formula & space group & system & functional & calculated energy gap [eV] & experiment \\
\hline
scheelite-type LuVO4 & - & biaxially strained by -3.6% in the (110) plane & B1WC & 3.72 & unstrained LuVO4 (I41/amd): band gap 3.79 eV (normal-incidence reflectance maximum) \\
Hf3Ru4Sn & Pmmm, orthorhombic & - & HSE06 & 0.00 & - \\
LiSrAs & P4/nmm, tetragonal & - & WC & 0.80 & - \\
SrIn2CrBr6 & P-1, triclinic & - & r²SCAN+U+rVV10 & 1.38 & - \\
Co2B & I4/mcm & +1% uniaxial strain along [110], other dimensions held & optB86b-vdW & 0.00 & unstrained Co2B (I4/mcm): band gap 0 eV (a metal, no gap) \\
CaSnSeS & Pmm2 & - & HSE06 & 0.22 & - \\
Ce2BiO2 & I4/mmm, tetragonal & - & r2SCAN & 0.00 & - \\
Sr8Rh3TaO16 & I-4, tetragonal & - & r2SCAN & 0.00 & - \\